Li1 S4 Tl2 U1 (space group P2/m, monoclinic) was studied in r2SCAN shifted to the HSE06 gap, where its principal refractive index at 589 nm (35° from a) equals 2.83, its refractive index along the b axis at 589 nm equals 2.96 and its 589 nm refractive index for polarization 19° off the c-axis equals 3.37.
Ba2 O21 Se2 Ta6 (space group C2/m, monoclinic) (at a temperature of 300 K) was studied in r2SCAN, where its cutoff frequency for 50% of the phonon heat transport equals 48 cm⁻¹ and its cutoff frequency for 90% of the phonon heat transport equals 270 cm⁻¹.
Within GW (G₀W₀@r2SCAN), S5 Sc8 Te7 (space group C2, monoclinic) is found to have a theoretical minimum vertical band gap of 1.410 eV.
Within r2SCAN+U, nickel titanium oxide (space group P1, triclinic) is found to have an elastic stiffness C11 of 300 GPa, an elastic stiffness C12 of 137 GPa, an elastic stiffness C13 of 130 GPa, an elastic stiffness C22 of 330 GPa, an elastic stiffness C23 of 153 GPa and an elastic stiffness C33 of 340 GPa.
Ir1 Ni2 Sc4 Zn1 (space group R3̄m, rhombohedral) (uniaxial [11̄00] strain of -1.5%) was studied in PBEsol, where its density of electronic states g(E) within roughly 0.2 eV on either side of the Fermi level equals 0.619 states/eV per atom, its strain energy per atom equals 1.683 meV/atom and its σ (uniaxial, tension positive) equals -2.171 GPa.
Br6 Cd1 Sn1 Tl2 (space group R3, rhombohedral) was studied in r2SCAN+rVV10, where its energy separation ΔE to the next valence band equals 0.95 eV.
gallium replacing silicon at the interface between type-A NiSi₂(111) and Si(111) (sheet concentration of 1.95×10¹⁴ atoms/cm²) was studied in r2SCAN (remark: an idealized interface; this method failed its lab check), where its n-type Schottky barrier height equals 0.59 eV and its φB,p equals 0.19 eV.
Within PBEsol, LaScAl2O6 (space group P-3m1) is found to have a median ħω of optical transitions of 8.723 eV.
Ag2 Au2 Ga3 (space group C2/m, monoclinic) was studied in r2SCAN, where its elastic stiffness C11 equals 151 GPa, its elastic stiffness C12 equals 72.2 GPa, its elastic stiffness C13 equals 67.6 GPa, its elastic stiffness C22 equals 127 GPa, its elastic stiffness C23 equals 82.3 GPa and its elastic stiffness C33 equals 96.0 GPa.
A (100)-oriented surface of Cu1 In1 Ni2 (space group I4̄m2, tetragonal) (thickness t = 9.3 Å) was studied in LDA, where its density of electronic states g(E) within roughly 0.2 eV on either side of the Fermi level equals 0.759 states/eV per atom.
Electrons in NaNbO2F2 (space group P21/c) was studied in HSE06+SOC, where its thermoelectric power (TEP) at 900 K with doping of 1e+18 per cubic centimetre equals -814 μV/K, its thermoelectric power (TEP) at 900 K with doping of 1e+19 per cubic centimetre equals -615 μV/K, its thermoelectric power (TEP) at 900 K with doping of 1e+20 per cubic centimetre equals -417 μV/K and its thermoelectric power (TEP) at 900 K with doping of 1e+21 per cubic centimetre equals -217 μV/K.
Within r2SCAN, Ca2Ge3 (space group Cmcm) is found to have a C_abs/V of a small sphere in water (400–700 nm) of 12 μm²/μm³ and a C_abs/V of a small sphere in water (700–1350 nm) of 9.8 μm²/μm³.
A neutral nickel vacancy defect (VNi) in Hf1 Ni4 Pt1 (space group F4̄3m, cubic) (24-site supercell, all Δμ = 0 relative to the elemental phases) was studied in PBEsol, where its formation enthalpy equals 1.6 eV.
Within r2SCAN+rVV10 with HSE06 band edges, Se on In's site in chalcopyrite AgInSe2 (space group I-42d) is found to have a ZPL of the conduction-band-to-defect transition (initial charge state +1) of 0.55 eV, a Franck–Condon relaxation energy on electron trapping by the +1 charge state of 0.74 eV, an average vibrational quantum for electron capture by a centre of charge +1 of 16 meV, a lower bound on the electron–phonon coupling strength (Huang–Rhys S) for electron capture at defect charge +1 of 47.1 and a classical barrier for nonradiative electron capture in the +1 charge state of 0.01 eV.
Within r2SCAN with HSE06 band edges, a substitutional phosphorus impurity at the sulfur site (PS) in Mg1 Na6 S4 (space group P6₃mc, hexagonal) (2b position, fractional coordinates 1/3, 2/3, 0.06) is found to have a (-/0) level relative to the valence band maximum of 1.88 eV and a (-/0) level's depth below the conduction band minimum of 1.68 eV.
Experimentally, unstrained Rb2SnCl6 (Fm-3m) has a refractive index of 1.665 (powder, at 589 nm, grain immersion in white light). vacancy-ordered double perovskite Rb2SnCl6 (space group Fm-3m) (+2% uniaxial strain along [001]) was studied in G0W0+BSE, where its binding energy E_bind of the lowest momentum-direct exciton equals 1.374 eV and its refractive index n at 589 nm with electron-hole interaction equals 1.694.
Al4 Cu4 Mo1 V3 (space group I4mm, tetragonal) was studied in PBEsol, where its bulk modulus equals 156 GPa.
Within r2SCAN+rVV10, Ga1 La3 P4 (space group Cmc2₁, orthorhombic) is found to have a formation energy of -1.4 eV atom⁻¹.
When unstrained SiO2 (amorphous) is measured, the electronic permittivity is 2.15 (high-frequency dielectric constant). When unstrained SiO2 (quartz) is measured, the refractive index is 1.544 (at 589 nm, uniaxial crystal). Within r2SCAN, silicon(IV) oxide (space group Ibam, orthorhombic) (-1.2% isotropic strain within the (010) plane) is found to have a lowest zone-centre optic mode frequency (negative when imaginary) of -60.68 cm⁻¹, a ⟨ε∞⟩ of 2.367 and a zero-frequency electronic refractive index (directional average) of 1.538.
Within r2SCAN+rVV10, Cr1 Sb2 Y6 (space group P6̄2m, hexagonal) is found to have a mean Y Bader volume of 20.9 Å^3, a mean Cr Bader volume of 40.6 Å^3 and a mean Sb Bader volume of 43.3 Å^3.
Pt2 S7 Y2 (space group Fd3̄m, cubic) was studied in r2SCAN, where its energy separation ΔE to the next valence band equals 0.00 eV.
titanium(IV) telluride (space group Fd3̄m, cubic) was studied in MACE-MPA-0 (machine-learned potential), where its lowest zone-centre optic mode frequency (negative when imaginary) equals 63.84 cm⁻¹.
Within HSE06, Cm4Po3S4 (space group C2/m) is found to have a theoretical VBM–CBM gap of 1.7 eV.
ReGaSi (space group P4/nmm) was studied in r2SCAN, where its atomic volume equals 14 Å^3/atom.